At the DFT-r2SCAN level, Mn6N (C2/m) shows a minimum Mn–N interatomic distance of 1.95 Å.
According to DFT-HSE06, La2YCu3O6 (C2/m) (+1.5% biaxial strain in the (001) plane) has a calculated min. direct gap of 3.919 eV.
According to r2SCAN+rVV10 with HSE06 band edges, the interface between lithium(110) and α-silicon nitride-type silicon nitride (0001) has an n-type Schottky barrier height of 3.03 eV.
According to DFT-HSE06, Sn4AsI5 (C2/m) has a softest optical mode frequency at q = 0 (negative if unstable) of -44.24 cm-1.
According to r2SCAN+rVV10 shifted to the HSE06 gap, Mg(ClO3)2·2H2O (P21/c) has an energy at which direct absorption first reaches 1 per micrometre of 7.43 eV, a calculated energy difference ΔE (absorption onset minus band gap) of 0.16 eV, an energy at which direct absorption first reaches 10 per micrometre of 7.57 eV, a direct contribution to the absorption coefficient at 589 nm of 0.00 per μm and an ideal solar cell efficiency for a 0.5 μm thick absorber with direct absorption only of 0.0 %.
According to EAM (force field), CuAu2Ta (P4/mmm) (remark: doubtful: it relaxed to a cell whose proportions differ from the given one's by over 8%) has an elastic stiffness c44 of 61.15 GPa, a Poisson's ratio (Hill) of 0.423, a longitudinal acoustic velocity (polycrystalline average) of 3.049 km s⁻¹, a polycrystalline transverse sound velocity of 1.115 km s⁻¹ and a Θ_D (elastic) of 148.3 K.
According to DFT-PBEsol, ordered TiIn0.5Ga0.5 (P4/mmm) has a calculated VBM–CBM gap of 0.0 eV.
At the DFT-r2SCAN level, Zr2C (P-3m1) shows a total magnetic moment per atom of 0.0 μ_B/atom.
According to DFT-r2SCAN, Co2FeV (P4/mmm) has a reflectivity at 450 nm of 58 %, a reflectivity at 550 nm of 65 %, a reflectivity at 633 nm of 66 % and a reflectivity at 650 nm of 66 %.
At the r2SCAN+rVV10 level, MgCaBaSbP (Cmc21) (T = 600 K) shows a lattice thermal conductivity of 1.4 W/m-K, a lattice thermal conductivity without isotope scattering of 1.4 W/m-K, a κ_lat (grain size 100 nm) of 1.1 W/m-K, a lattice thermal diffusivity of 1.0 mm²/s, a volumetric specific heat at constant volume of 1.36 MJ/(m³ K) and a heat-capacity-weighted mean anharmonic linewidth relative to frequency (%) of 3.1.
At the r2SCAN+SOC level, electrons in orthorhombic PbCaO3 shows a thermoelectric power at 300 K and a carrier density of 1e+18 cm⁻³ of -398 uV/K, a thermoelectric power at 300 K and a carrier density of 1e+19 cm⁻³ of -208 uV/K and a thermoelectric power at 300 K and a carrier density of 1e+20 cm⁻³ of -68 uV/K.
At the HSE06+SOC level, SnAg2BaSe3S (P1) shows an undoped thermopower at 600 K with ∇T along the direction of best electrical conduction of -253 uV/K, an undoped thermopower at 900 K with ∇T along the direction of best electrical conduction of -151 uV/K, an undoped Seebeck coefficient along the second-best conducting direction at 600 K of 77 uV/K, an undoped Seebeck coefficient along the second-best conducting direction at 900 K of 113 uV/K, a Seebeck coefficient α without doping (third most conductive axis, T = 600 K) of -207 uV/K and a Seebeck coefficient α without doping (third most conductive axis, T = 900 K) of -125 uV/K.
At the r2SCAN+rVV10 level, Ba5GaBr5 (C2/m) shows a number of 4p electrons per bromine atom in filled states of 5.8 and a centroid of the occupied Br 4p PDOS (E_F = 0) of -5.63 eV.
At the DFT-r2SCAN level, NbSrO2N (Ima2) shows a calculated VBM–CBM gap of 0.9 eV. Measurements on NbSrO2N (alloy, I4/mcm) find a band gap of 1.9 eV (optical absorption edge).
At the DFT-r2SCAN level, CuTh2(PO4)3 (C2/c) shows a calculated E_g^dir of 3.36 eV and a calculated E_g (with SOC) of 3.37 eV.
According to r2SCAN+rVV10, Bi4SiTe7 (P-3m1) has an energy above the convex hull of 76 meV atom⁻¹, a cohesive energy of 2.88 eV atom⁻¹, a D_calc of 7.34 g/cc and a spin-orbit-corrected formation energy per atom of -0.107 eV atom⁻¹.
According to DFT-HSE06, Au2NiZnO6 (C2/c) has a largest absolute integrated magnetization in any Ni atomic sphere of 1.34 μB and a largest absolute integrated magnetization in any O atomic sphere of 0.42 μB.
According to DFT-r2SCAN, V2BC (Cmcm) has a hyperbolic spectral bandwidth Δ(ħω) of 0.00 eV and an interband ε_2 averaged over 800–2500 nm of 32.
According to r2SCAN with HSE06 band edges, an O_F center in cubic perovskite MgKF3 (in the growth environment that most promotes this defect) has a formation energy with the Fermi level at midgap of 1.57 eV.
According to DFT-r2SCAN, LiTaN2 (R-3m) has a calculated VBM–CBM gap of 1.5 eV.
According to r2SCAN+rVV10, Cmc21 Mg2PN3(100) covered by P-6m2 niobium nitride (10-10) has a closest atomic contact across the interface of 2.30 Å and an interfacial dipole shift of 1.81 eV.
At the DFT-r2SCAN level, Sc2GeSe (Pmmn) shows a Sc-3d N(E_F) per eV per Sc atom of 0.19, a Ge-4s N(E_F) per eV per Ge atom of 0.001, a Ge-4p N(E_F) per eV per Ge atom of 0.15 and a Se-4p N(E_F) per eV per Se atom of 0.045.
At the DFT-r2SCAN level, a neutral V_N center in ZrHfN (P-3m1) shows a vacancy-induced change in total magnetic moment of 0.00 μB.
At the DFT-HSE06 level, Zn2CoFeZr8 (I4/mmm) (remark: doubtful) shows a cell volume per atom of 20 Å3/atom.
According to r2SCAN+U, ZrFe2F8 (C2/m) has a second-order elastic constant C46 of 1.0 GPa.
According to DFT-r2SCAN, Au3PtBa (P63/mmc) has a D(E_F) of 0.31 per eV per atom.
According to DFT-r2SCAN, Sn4MgY4 (Pnma) has a V_zz at the Mg nucleus of -0.96 ×10²¹ V/m², a η_Q(Mg) of 0.68, an unsigned quadrupole coupling constant (QCC) of Mg of 4.61 MHz and a maximum magnesium nuclear quadrupole resonance (NQR) frequency of 1.29 MHz.
At the DFT-r2SCAN level, the (10-10) surface of Cr2GeC MAX phase (P63/mmc) (ending in Ge (out of Cr2Ge) over 2 Cr (out of Cr2Ge) and 2 C) shows a Δz of surface Ge (positive away from the slab center) of -0.25 Å.
According to r2SCAN+rVV10, I-WCu2S4 (I-42m) (T = 300 K) has a phonon thermal conductivity along the a axis of 9.9 W/m-K, a lattice contribution to the b-axis thermal conductivity of 9.9 W/m-K and a lattice part of the thermal conductivity along c of 1.7 W/m-K.
According to WC, B2 PdCu (Pm-3m) has a density of electronic states g(E) within roughly 0.4 eV on either side of the Fermi level of 1.115 states/eV per atom.
At the DFT-r2SCAN level, Y3MgCo8 (R3m) shows a V_zz at the Mg nucleus of 0.02 ×10²¹ V/m².
At the PBEsol+D3(BJ) level, the (0001) surface of Ca2Mg4Zn (R-3m) (22.2 Å film) shows a density of electronic states g(E) within roughly 0.2 eV on either side of the Fermi level of 0.604 states/eV per atom.